Calculated properties

Task: estimate the LDA result for TiHf3Se2Te6 [P3m1].
Answer: calculated VBM–CBM gap 0.00 eV

Task: estimate the r2SCAN result for Tl2Ba2CuO6 [I4/mmm].
Answer: calculated VBM–CBM gap 0.00 eV

Task: estimate the AM05 result for B2 IrAl [Pm-3m, cubic] (pressurized to 2.5 GPa).
Answer: calculated VBM–CBM gap 0.00 eV

Task: estimate the PBEsol result for half-Heusler HfPtGe.
Answer: calculated VBM–CBM gap 1.18 eV

Task: estimate the PBEsol0 result for TeMoO6 [P4mm, tetragonal].
Answer: calculated VBM–CBM gap 2.16 eV

Q: What does PBEsol give for Cu3SbTe4 [P-43m, cubic]?
A: The calculated VBM–CBM gap is 0.00 eV.

Measurements on unstrained BP (adamantine, F-43m) find a band gap of 2.0 eV (300 K).
Task: estimate the PBE result for wurtzite boron monophosphide (biaxial ε_∥ = +2%, (0001) plane).
Answer: calculated VBM–CBM gap 1.12 eV

Task: estimate the RPBE+D3 result for Sr2ZnN2 [I4/mmm, tetragonal].
Answer: calculated VBM–CBM gap 0.92 eV

Task: estimate the DD-r2SCANH with spin-orbit coupling result for Mg2PBr [I-42d, tetragonal].
Answer: calculated VBM–CBM gap 3.58 eV

Task: estimate the HSE06@PBE result for MgPbS2 [Pmmn].
Answer: calculated VBM–CBM gap 1.72 eV

Q: What does HSE06 give for ZnGaSbTe [Pmn21, orthorhombic]?
A: The calculated VBM–CBM gap is 1.49 eV.

In the lab, PtO2 (P-3m1) shows a band gap of 1.8 eV (nanostructure, quoted from Jin et al.).
Task: estimate the r2SCAN result for PtO2 [Pnma].
Answer: calculated VBM–CBM gap 1.01 eV